According to r2SCAN with spin–orbit coupling, electron carriers in Na₂S₂O₇ (sodium pyrosulfate) (P1̄, no. 2) has a thermopower at 300 K for a doping level of 1e+18 cm⁻³ of -422 μV K⁻¹, a thermopower at 300 K for a doping level of 1e+19 cm⁻³ of -230 μV K⁻¹ and a thermopower at 300 K for a doping level of 1e+20 cm⁻³ of -78 μV K⁻¹. At the r2SCAN+rVV10 level, CsLiPuCl4 (P21/m) shows a net magnetization of 0.38 T. At the DFT-PBEsol level, GaAl₂N₃ (P6₃mc, no. 186) (+1% (0001) biaxial strain, out-of-plane dimension fixed) shows a theoretical minimum direct band gap of 3.057 eV. Experiment gives GaAl2N3 (alloy, P63mc) a band gap of 4.87 eV (film, optical transmittance and reflectance). At the r2SCAN+U level, the (100) surface of BaNi(SO4)2 (C2/m) (ending in O over O, from the bulk band edges) shows a surface electron affinity χ of 3.59 eV.